At the r²SCAN level, Ga5Mg4 (C2/m, no. 12) shows a volume of 19.1 Å³/atom.
At the r²SCAN level, Ge2Hf (P6_222, no. 180) shows a volume of 17.6 Å³/atom. Measurements on Ge2Hf (Cmcm) find a volume of 18.03 Å³/atom (diffraction).
According to WC, T′-CuLa2O4 (I4/mmm, no. 139) has a volume of 14.1 Å³/atom. When CuLa2O4 (Cmce) is measured, the volume is 13.58 Å³/atom (diffraction).
According to r2SCAN+SOC, CaAgIn2 (R3m) has a volume of 26.4 Å³/atom.